Compound & Symmetry & Case & Theory & Theoretical E_g [eV] & lab value \\
\hline
Ca2Ti2SnO8 & C2/m & -1.5% uniaxial strain along [001] & HSE06 & 4.8 & - \\
Na6MgS4 & P63mc & - & HSE06 & 3.6 & - \\
In2Br3I3 & P-6 & at 3 GPa & r2SCAN+rVV10 & 1.8 & - \\
triclinic C10H7Sb3 & P-1, no. 2 & - & HISS & 1.1 & - \\
orthorhombic Pt-Zn-Cu compound PtZn2Cu & Cmmm, no. 65 & - & HISS & 0.0 & - \\
rhombohedral GeSe & - & - & HSE06 & 0.7 & GeSe (orthorhombic, Pnma): band gap = 1.16 eV \\
Mg4Te3Se & Pmm2 & - & OFR2 & 2.3 & - \\
monoclinic rubidium uranium plutonium sulfide Rb2UPuS4 & P2/m, no. 10 & - & HSE06 & 0.6 & - \\
trigonal scandium aluminum nitride Sc2AlN3 & P-3m1, no. 164 & -1.5% biaxial strain in the (0001) plane & GW (G0W0@HSE06) & 1.7 & - \\
Li3N & P6/mmm & on the r2SCAN structure & HSE06 with spin-orbit coupling & 2.0 & band gap = 2.2 eV (300 K) \\
tetragonal potassium niobium oxide K4Nb12O19 & I4/mmm, no. 139 & - & r²SCAN & 0.0 & - \\
B31 NiSi & - & +4.5% biaxial strain in the (001) plane & optB86b-vdW & 0.0 & unstrained NiSi (Pnma): band gap = 0 eV (metallic, no gap) \\
Cu2MnGeSe4 & Pmn21 & - & HSE06 & 1.3 & band gap = 1.48 eV \\
monoclinic AgPO3 & C2/m, no. 12 & on the lattice of AgAsO3 & GGA-PBEsol & 0.6 & - \\
orthorhombic Ce-Ni compound CeNi & Cmcm, no. 63 & +1% uniaxial strain along [010], other dimensions held & HSE06 & 0.0 & unstrained CeNi (Cmcm): band gap = 0 eV (a metal, no gap) \\
rhombohedral barium tin phosphide BaSn2P2 & R-3m, no. 166 & - & HSE06 & 0.7 & - \\
triclinic C14H13N3O8 & P-1, no. 2 & - & HSE06 & 2.4 & - \\
monoclinic ordered Nb2MoSi1.5Ge0.5 & Cm, no. 8 & - & HSE06 & 0.0 & - \\
rhombohedral Rb2GeTe3O12 & R-3m, no. 166 & - & HSE06 & 2.6 & - \\
orthorhombic lithium oxide Li2O2 & Immm, no. 71 & - & HSE06 & 4.1 & Li2O2 (P63/mmc): optical gap = 3.0 eV (powder, 295 K, UV/Vis diffuse reflectance) \\
rocksalt MgS & Fm-3m, no. 225 & - & HSE06 & 3.8 & - \\
tetragonal La2ZrN2Se2 & I4/mmm, no. 139 & - & r²SCAN & 1.0 & - \\
CsAuSe & Cmcm & - & HSE06 & 2.6 & - \\
orthorhombic K3AmSi2O7 & Cmcm, no. 63 & - & HSE06 & 3.4 & - \\